DFT results

According to HSE06, the (1 1 0) face of V2ZnO6 in Pbcn (top layer O, then O and V, from the bulk band edges) has a VBM depth below vacuum of 9.53 eV.
According to HSE06, the (1 1 0) face of IrMnTiGe in F-43m (top layer IrMnTiGe, then IrMnTiGe, from the bulk band edges) has a VBM depth below vacuum of 4.24 eV.
At the HSE06 level, the (0 0 1) face of In4CuAg3Te8 in P-4 (top layer half a plane of Te, then AgIn, 2 Te, AgIn, 2 Te and CuIn, from the bulk band edges) shows a VBM depth below vacuum of 4.81 eV.
According to HSE06, the (0001) surface of SrMg2Sb2 in P-3m1 (ending in Mg over Sb, from the bulk band edges) has a VBM depth below vacuum of 4.12 eV.
At the r2SCAN level, the (10-10) face of Cs3F2Cl in P-3m1 (3.8 Å thick layer) shows a VBM depth below vacuum of 5.13 eV.
At the r2SCAN+rVV10 level, the (0001) face of SiSe2 in P-3m1 shows a VBM depth below vacuum of 5.95 eV.
According to r2SCAN+rVV10, the (2 0 -1) face of Bi2Ba2O2S3 in C2/m (top layer S, then Bi, from the bulk band edges) has a VBM depth below vacuum of 5.03 eV.
At the HSE06 level, the (1 0 -2) face of GaBaSbO5 in C2/c (top layer 2 O, then BaGaSbO, from the bulk band edges) shows a VBM depth below vacuum of 6.89 eV.
According to r2SCAN+rVV10, the (0001) face of Bi2SeS2 in R-3m (top layer S, then Bi, from the bulk band edges) has a VBM depth below vacuum of 6.33 eV.
According to r2SCAN, the (1 2 1) face of AlYS3 in Pnma (top layer S (out of 3 S), then 2 S (out of 3 S) and S, from the bulk band edges) has a VBM depth below vacuum of 6.22 eV.
At the HSE06 level, the (1 0 -1) face of TiZrO4 in P2/c (top layer O, then ZrTiO2, from the bulk band edges) shows a VBM depth below vacuum of 8.09 eV.
According to HSE06, the (10-10) face of AuK5P2 in P6_3/mmc (top layer half a plane of K, then K3AuP2, from the bulk band edges) has a VBM depth below vacuum of 1.98 eV.
At the r2SCAN+rVV10 level, the (1 2 0) face of Ba(OH)2·H2O in Pmc2_1 (top layer H, then H and Ba, from the bulk band edges) shows a VBM depth below vacuum of 5.19 eV.
According to r2SCAN, the (1 0 -2) face of Y2OS2 in P2_1/c (top layer S, then Y, from the bulk band edges) has a VBM depth below vacuum of 5.78 eV.
At the r2SCAN level, the (1 0 0) face of Cr2Ag2O7 in P-1 (top layer O, then O and O, from the bulk band edges) shows a VBM depth below vacuum of 7.08 eV.
According to r2SCAN, the (0 0 1) face of GaSrH5 in Pnma (top layer Sr, then 2 H, from the bulk band edges) has a VBM depth below vacuum of 4.65 eV.
At the r2SCAN+rVV10 level, the (010) surface of β-SnSe in Cmcm (ending in Sn over Se, from the bulk band edges) shows a VBM depth below vacuum of 4.30 eV. Measurements on SnSe (orthorhombic (GeS-type, Pnma)) find a surface ionisation energy of 4.92 eV ((100) face, XPS secondary cut-off).
According to r2SCAN, the (100) surface of LiBeN in P21/c has a VBM depth below vacuum of 3.61 eV.
According to HSE06, the (10-11) face of ZrY6O12 in R-3 (top layer O, then O and Y, from the bulk band edges) has a VBM depth below vacuum of 6.73 eV.
According to r2SCAN, the (10-10) surface of Rb2LiRhBr6 in P-3m1 (6.3 Å film) has a VBM depth below vacuum of 5.52 eV.
According to r2SCAN+U, the (111) surface of PrVO3 in P21/c (ending in 4 O over O, from the bulk band edges) (remark: 4f levels left out) has a VBM depth below vacuum of 4.33 eV.
At the HSE06 level, the (0 1 0) face of SnAu3P7 in P2_1/m (top layer Au, then 2 P, from the bulk band edges) shows a VBM depth below vacuum of 5.58 eV.
According to HSE06, the (1 1 0) face of MgAg2GeTe4 in I-42m (top layer MgGeTe2, then Te, from the bulk band edges) has a VBM depth below vacuum of 5.28 eV.
At the HSE06 level, a (010) film of Ba3In2Bi4 (about 7 Å thick (on the ordered crystal's own axes), with Ga for the outermost In) shows a VBM depth below vacuum of 3.50 eV.